Calculated properties

Q: What does hybrid DFT (HSE06) give for orthorhombic CuSr2O3 (Immm)?
A: The calculated Eg (direct) is 3.45 eV.
Measurements on it find a band gap of 1.5 eV (single-chain cuprate).

Q: What does hybrid DFT (HSE06) give for monoclinic C8H8O (P21/c)?
A: The calculated Eg (direct) is 4.31 eV and the bandgap calculated with spin–orbit coupling (SOC) is 4.32 eV.

Task: estimate the r2SCAN+rVV10 result for monoclinic C24H8O6 (P21/c).
Answer: calculated Eg (direct) 1.19 eV

Task: estimate the hybrid DFT (HSE06) result for orthorhombic La4O4S3 (Amm2).
Answer: calculated Eg (direct) 3.39 eV and bandgap calculated with spin–orbit coupling (SOC) 3.39 eV